{"formula": "NdOsO₄", "sg": "Pna2₁, no. 33", "xc": "r2SCAN", "C44 [GPa]": 95.7, "C55 [GPa]": 79.0, "C66 [GPa]": 52.5}
{"formula": "Na₂Zn₂Si₂O₇", "sg": "Ama2, no. 40", "xc": "r2SCAN", "shear modulus μ [GPa]": 41.1, "modulus of elasticity [GPa]": 103, "Poisson's ratio (μ)": 0.26, "ρ_calc [g/cm³]": 3.59, "bulk modulus under hydrostatic loading [GPa]": 68.7, "universal elastic anisotropy index": 0.41}
{"formula": "ordered In₀.₅Ga₀.₅S₀.₅Se₀.₅", "sg": "P2/m, no. 10", "case": "(100) surface plane, thickness t = 9.4 Å", "xc": "LDA", "remark": "doubtful: it includes the strain energy of another functional's geometry", "E_surf [J m-2]": 0.54}
{"formula": "CuS₂F", "sg": "C222₁, no. 20", "case": "T = 300 K", "xc": "r2SCAN+rVV10", "force from third-order IFCs as % of that from second-order IFCs at classical thermal displacements": 19, "% of heat-carrying phonon scattering from 4ph processes": 31, "coherence contribution to lattice thermal conductivity in percent": 13}
{"formula": "ZrAuB", "sg": "Cmcm, no. 63", "xc": "r2SCAN", "ε_2 at 0.5 eV excluding the intraband (Drude) term": 25, "ε_2 at 0.75 eV excluding the intraband (Drude) term": 19, "ε_2 at 1 eV excluding the intraband (Drude) term": 22, "ε_2 at 1.25 eV excluding the intraband (Drude) term": 21, "ε_2 at 1.5 eV excluding the intraband (Drude) term": 21, "ε_2 at 2 eV excluding the intraband (Drude) term": 18}
{"formula": "NbZr/ZrO₂ gate stack", "xc": "r2SCAN with HSE06 band edges", "remark": "a learned potential made the glass; doubtful", "p-type barrier height [eV]": 4.143}
{"formula": "CoSb₂O₃At₂", "sg": "P1̄, no. 2", "xc": "r2SCAN+rVV10", "energy above the convex hull [meV/atom]": 22, "ρ_calc [g/cm³]": 6.64, "ΔH_f (incl. SOC) [eV/atom]": -0.926}
{"formula": "SnS(100)/hexagonal CdS(101̄0) interface", "xc": "r2SCAN+rVV10", "W_sep [J m-2]": 0.39, "d_min across the interface [Å]": 2.77, "interface dipole [eV]": -0.85}
{"formula": "Si-I", "case": "divacancy (V2)", "xc": "r2SCAN", "remark": "at or just beyond a band edge in HSE06", "(+2/+1) defect level above the top of the valence band [eV]": -0.24}
{"formula": "ordered ScSb₀.₂P₀.₈", "sg": "Immm, no. 71", "xc": "r2SCAN", "wavenumber of the lowest-lying optical phonon at the Brillouin zone centre (negative if imaginary) [cm-1]": 85.21}
{"formula": "K₂TiGeS₅", "sg": "Cmc2₁, no. 36", "xc": "r2SCAN+rVV10 shifted to the HSE06 gap", "static index of refraction (electronic only)": 2.32, "high-frequency relative permittivity": 5.36, "n(589 nm)": 2.53, "zero-frequency electronic birefringence Δn(0)": 0.154, "birefringence value (Δn) at λ = 589 nm": 0.299, "direct absorption edge (α = 1 μm⁻¹) [eV]": 2.57}
{"formula": "LaAg₂In₂", "sg": "I4/mmm, no. 139", "xc": "r2SCAN", "unscreened plasma frequency [eV]": 5.18, "root-mean-square Fermi velocity [×10⁵ m/s]": 6.92, "λ × ρ_0 [×10⁻¹⁶ Ω m²]": 13.3, "minimum plasma frequency [eV]": 4.11, "ω_p,max [eV]": 5.63, "resistivity × MFP along the best axis [×10⁻¹⁶ Ω m²]": 11.4}
{"formula": "NaTlCu₂Te₂", "sg": "P3̄m1, no. 164", "xc": "PBEsol", "wavenumber of the lowest-lying optical phonon at the Brillouin zone centre (negative if imaginary) [cm-1]": 38.21}
{"formula": "Zr₄SnC₂", "sg": "Cmcm, no. 63", "xc": "r2SCAN", "theoretical band-gap energy [eV]": 0.00}
{"formula": "amorphous In63Ge28Sn9 oxide", "xc": "r2SCAN with HSE06's shift", "remark": "a learned potential made the glass", "n at 633 nm": 2.036}
{"formula": "BaAu2GeSe2S2", "sg": "C2", "xc": "r2SCAN+rVV10", "closest Ge–S contact distance [Å]": 2.24, "closest Au–S contact distance [Å]": 2.34, "closest Ge–Se contact distance [Å]": 2.38, "closest Au–Se contact distance [Å]": 2.44, "closest Ba–S contact distance [Å]": 3.27}
{"formula": "RbYPuBr₆", "sg": "P3̄1c, no. 163", "xc": "r2SCAN+rVV10", "VB1–VB2 splitting in the spin channel of the VBM [eV]": 0.00}
{"formula": "14H-SiC", "xc": "r2SCAN", "electron Fröhlich coupling constant": 0.459, "polaron binding energy for electrons [meV]": 56, "m*_pol (electron) [m₀]": 0.58}
{"formula": "Ba₂ZnSi₂O₇", "sg": "C2/c, no. 15", "xc": "PBE", "total (electronic + ionic) dielectric constant": 10.4, "measured": "static permittivity 8.09 (polycrystal, microwave measurement at 12.5 GHz)"}
{"formula": "ZrPd3Ge2", "sg": "Pmc21", "xc": "r2SCAN", "free-carrier plasma energy without interband screening [eV]": 2.70, "minimum unscreened plasma energy over polarizations [eV]": 2.43, "first (lowest) plasmon energy [eV]": 16.42, "absorptance averaged over the solar spectrum in the opaque limit [%]": 47, "T_vis of a 10 nm film [%]": 27, "hyperbolic bandwidth [eV]": 0.00}
{"formula": "Ca2Re2O7", "sg": "Cmc21", "xc": "r2SCAN", "ρ_calc [g/cm³]": 6.86, "formation energy with respect to competing phases [meV/atom]": 27, "cohesive energy of the solid [eV/atom]": 5.89}
{"formula": "Cs₂MoBrCl₅", "sg": "I4mm, no. 107", "xc": "HSE06", "theoretical band-gap energy [eV]": 1.49}
{"formula": "TcMn₂C", "sg": "Pnma, no. 62", "xc": "r2SCAN", "theoretical band-gap energy [eV]": 0.00}
{"formula": "Ag5Al3", "sg": "P1", "xc": "r2SCAN", "average Bader charge of Ag [e]": -0.53, "average Bader charge of Al [e]": 0.88}